Calculated properties

La2O2(CO3) (C2/c) by HSE06 => calculated least direct gap 5.47 eV, calculated band gap with spin-orbit coupling 5.47 eV
Prussian blue analogue K₂NiFe(CN)₆ by HSE06 => calculated least direct gap 5.27 eV
SiC (P6cc) by HSE06 => calculated least direct gap 3.76 eV; vs measured: SiC (cubic, F-43m): smallest direct gap 6.0 eV (300 K)
KAgMgCl₄ (P2₁/m) by r2SCAN+rVV10 => calculated least direct gap 3.82 eV
chalcopyrite GaAlAs₂ by HSE06 => calculated least direct gap 2.08 eV, density 4.46 g/cm³, energy above competing phases 4 meV/atom
KNa₂FeO₃ (Pnma) by HSE06 => calculated least direct gap 4.19 eV
In2Te2Se (Cc) by HSE06 => calculated least direct gap 1.73 eV
BiAtCl₂ (C2/m) by HSE06 => calculated least direct gap 3.00 eV, calculated band gap with spin-orbit coupling 1.55 eV, calculated least direct gap with spin-orbit coupling 1.70 eV
AuAlSe₂ (C2) by HSE06 => calculated least direct gap 2.65 eV, calculated band gap with spin-orbit coupling 2.39 eV, calculated least direct gap with spin-orbit coupling 2.51 eV
Li₅AmO₆ (C2/m) by r2SCAN => calculated least direct gap 0.38 eV, calculated band gap with spin-orbit coupling 1.09 eV
Ir2Mo3O12 (R-3c) by HSE06 => calculated least direct gap 2.72 eV
CrSeCl (P3m1) by HSE06 => calculated least direct gap 2.93 eV
Ba₆Sb₃P (P2₁/c) by r2SCAN+rVV10 => calculated least direct gap 1.11 eV, calculated band gap with spin-orbit coupling 1.04 eV
InAlWO₆ (P3̄1c) by HSE06 => calculated least direct gap 4.31 eV, calculated band gap with spin-orbit coupling 4.04 eV, calculated least direct gap with spin-orbit coupling 4.29 eV
beta-NaFeO2-type magnesium silicon nitride by HSE06 => calculated least direct gap 6.00 eV, density 3.16 g/cm³, energy above competing phases -215 meV/atom; vs measured: density 3140 kg/m³, or 3.14 g/cm³ (ceramic, 300 K); MgSiN2 (Pna21): smallest direct gap 6.35 eV (film, optical transmittance)
InZrTaO₆ (P3̄1c) by HSE06 => calculated least direct gap 4.68 eV, calculated band gap with spin-orbit coupling 4.53 eV, calculated least direct gap with spin-orbit coupling 4.68 eV
Li₂NiZrO₄ (I4̄m2) by HSE06 => calculated least direct gap 4.64 eV
LaAuS₂ (P2₁/m) by HSE06 => calculated least direct gap 2.06 eV, calculated band gap with spin-orbit coupling 1.63 eV, calculated least direct gap with spin-orbit coupling 1.95 eV
Li2B3O4F3 (P212121) by HSE06 => calculated least direct gap 8.63 eV
MgFe2O4 (R-3m) by HSE06 => calculated least direct gap 3.28 eV
ZnCrRhO₄ (Imma) by HSE06 => calculated least direct gap 3.02 eV
HgGa₂Cl₈ (C2/m) by HSE06 => calculated least direct gap 4.03 eV, calculated band gap with spin-orbit coupling 4.00 eV, calculated least direct gap with spin-orbit coupling 4.00 eV
V₃(P₂O₇)₂ (P2₁/c) by HSE06 => calculated least direct gap 0.56 eV
BaTaAsO₆ (P312) by HSE06 => calculated least direct gap 4.11 eV, calculated band gap with spin-orbit coupling 4.09 eV, calculated least direct gap with spin-orbit coupling 4.09 eV